Calculated properties

Compound & Space group & Case & Theory & Remark & Result & lab value \\
\hline
CeVO4 & P21/m & - & r²SCAN & - & ΔHf -3.09 eV per atom & - \\
Cd₂Si₂P₃Sb & C2 & constrained to the Cd₂Si₂P₃As lattice & HISS & - & computed minimum direct band gap 1.573 eV & - \\
vacancy-ordered double perovskite Cs₂TeBr₆ & - & cell and ions relaxed in r2SCAN+rVV10 & r2SCANh & - & computed band gap 2.57 eV & optical gap 2.68 eV (powder, UV-visible absorption) \\
La₅Si₃O(101) slab & I4/mcm & terminated by half a layer of La over La and Si & r²SCAN & - & isotropic surface stress f (tensile positive) 0.4 N/m & - \\
SrYAgSe2S & Cmcm & - & r²SCAN & - & electron band mass 0.67 m0 & - \\
Ca₃LaZn₈ & P3 & V_Zn⁰ defect (site 3 of 4), 36-atom cell, chemical potentials of the pure elements & TM & doubtful: it includes the strain energy of another functional's geometry & ΔEf 1.18 eV & - \\
Os(0001)/ZrO₂(1̄11) (baddeleyite type) interface & - & - & r2SCAN+rVV10 & this method failed a lab check: a work of adhesion's change between two substrates & work of interfacial separation per unit area 1.55 J/m2; work of adhesion Wad (at most 2γ_metal) 1.55 J/m2; wetting angle 125 degrees & - \\
MgF₂(100) on a WC(101̄0) substrate & - & - & r2SCAN+rVV10 & an idealized interface; this method failed its lab check & reciprocal of the frozen-ion interface capacitance per unit area 2.9 m²/F; interface contribution to EOT (frozen ions) 1.0 Å & - \\
PtP2O6F2 & P-3 & holes & r2SCAN with spin–orbit coupling & The holes are so heavy that they may hop rather than move in bands, which the calculation assumes & Seebeck coefficient at 300 K and a carrier concentration of 1e+18 cm⁻³ 848 uV/K; Seebeck coefficient at 300 K and a carrier concentration of 1e+19 cm⁻³ 649 uV/K; Seebeck coefficient at 300 K and a carrier concentration of 1e+20 cm⁻³ 451 uV/K; Seebeck coefficient at 300 K and a carrier concentration of 1e+21 cm⁻³ 252 uV/K & - \\
Im-3m Na(110) on P-4m2 AlGaAs2(100) [zincblende (110)] & - & - & r2SCAN+rVV10 & this method failed a lab check: work of separation & interface separation energy 0.880 J/m2 & - \\
RhPt₂Sn₄ & R3̄m & - & r²SCAN & - & computed Eg^SOC 0.00 eV & - \\
CsBiP₂S₆ & P2₁ & - & r2SCAN+rVV10 & - & energy separation between the two highest valence bands 0.00 eV & - \\
pyrite-type RhO₂ & - & - & r²SCAN & - & average atomic basin volume of rhodium from Bader analysis 10.5 Å³; average atomic basin volume of oxygen from Bader analysis 8.9 Å³ & - \\
zincite (ZnO) & - & V_Zn-V_Zn pair & PBE0 & the host may rearrange around v_Zn–v_Zn(0); the host may rearrange around v_Zn–v_Zn(-1) & acceptor ionization energy (1-/0) 1.18 eV & - \\
mitrofanovite Pt3Te4 & R-3m & - & HSE06 & - & computed band gap 0.00 eV & band gap 0 eV (trigonal layered mitrofanovite, metallic, no gap) \\
LaI3 & Cmcm & - & r2SCAN+rVV10 & without LO-TO splitting & highest Γ-point phonon frequency 144 1/cm & - \\
BaGa₂B₂O₇ & Cmcm & T = 600 K & r²SCAN & - & 50% thermal conductivity accumulation frequency at 100 nm grain size 58 1/cm; 90% thermal conductivity accumulation frequency at 100 nm grain size 279 1/cm & - \\
NaMnPuBr₆ & P3̄1c & - & r2SCAN+U+rVV10 shifted to the HSE06 gap & - & RI (long-wavelength limit) 1.79; high-frequency relative permittivity 3.20; index of refraction at 589 nm 1.82; long-wavelength Δn 0.037; birefringence Δn at 589 nm 0.041; Abbe no. 39 & - \\
C2H10Cr2N2O7 & C2/c & - & r2SCAN with spin–orbit coupling & - & valence-band spin splitting Δv 0.00 meV; valence-band linear Rashba/Dresselhaus spin-splitting coefficient 0.00 eV Å; SOC-induced conduction-band spin splitting 0.00 meV; k-linear conduction-band spin-splitting coefficient 0.00 eV Å & - \\
chalcopyrite CuBSe₂ & - & ε_biax = +1.5% in the (001) plane, all other strains zero & rVV10 & - & computed minimum direct band gap 1.240 eV & - \\
Sc₅Ag₄Al & P4/mmm & - & HSE06 & - & computed band gap 0.00 eV & - \\
Co₃Sn₂ & P4/mmm & - & optPBE-vdW & - & ΔHf 0.21 eV per atom & Co3Sn2 (NiAs type, P63/mmc): formation enthalpy -56.4 kJ/mol (298 K) \\
BaLa₂MgO₅ & Immm & - & r2SCAN+rVV10 & - & bulk elastic modulus 120 GPa & - \\
HfSiO₄ & I4₁/amd & N_O-P_Si pair & HSE06 & N_O–P_Si(+5) may not be converged & metastable (4+/5+) level relative to the valence band maximum 1.51 eV; metastable (4+/5+) level's depth below the conduction band minimum 5.73 eV & - \\